Calculated properties

ZnCdGeSiAs₄ in I-4 by PBEsol -> longitudinal sound velocity vl (polycrystalline) 4.562 km s⁻¹, transverse sound velocity vt of the polycrystalline aggregate 2.457 km s⁻¹, elastic-constant Debye temperature TD 286.8 K
CaScZnGa in F-43m by PET-OMat-S (machine-learned potential) -> longitudinal sound velocity vl (polycrystalline) 4.700 km s⁻¹, transverse sound velocity vt of the polycrystalline aggregate 2.717 km s⁻¹, elastic-constant Debye temperature TD 322.9 K
Ag by EAM (force field) -> longitudinal sound velocity vl (polycrystalline) 3.707 km s⁻¹, transverse sound velocity vt of the polycrystalline aggregate 1.688 km s⁻¹, elastic-constant Debye temperature TD 219.9 K [measured: longitudinal speed of sound 3704 m/s (293 K), transverse speed of sound 1.61 km/s (isotropic), Debye temperature 225 K (compiled low-temperature limit)]